Calculated properties

Q: What does HSE06+D3(BJ) give for C12H14N4O6Zn (P-1) (at 2 GPa)?
A: The cell volume per atom is 9 A^3/atom.
Experimentally, C12H14N4O6Zn (P-1) at ambient pressure has a volume of 10.34 Å³/atom (273 K, diffraction).

Q: What does r²SCAN+rVV10 give for Ac2IrBr (R-3m)?
A: The density of states at the Fermi energy including spin-orbit interaction is 0.26 per eV per atom.

Task: estimate the DFT (r2SCAN) result for Cu6As (R-3m).
Answer: Fermi-level density of states 0.24 per eV per atom

Q: What does DFT (r2SCAN) give for CaPtGe2 (Immm)?
A: The frequency of the highest optical mode at q = 0 neglecting LO–TO splitting is 266 1/cm, the wavenumber of the softest optical phonon is 59 1/cm and the Ca vibrational wavenumber (in phase with its own images) is 175.8 1/cm.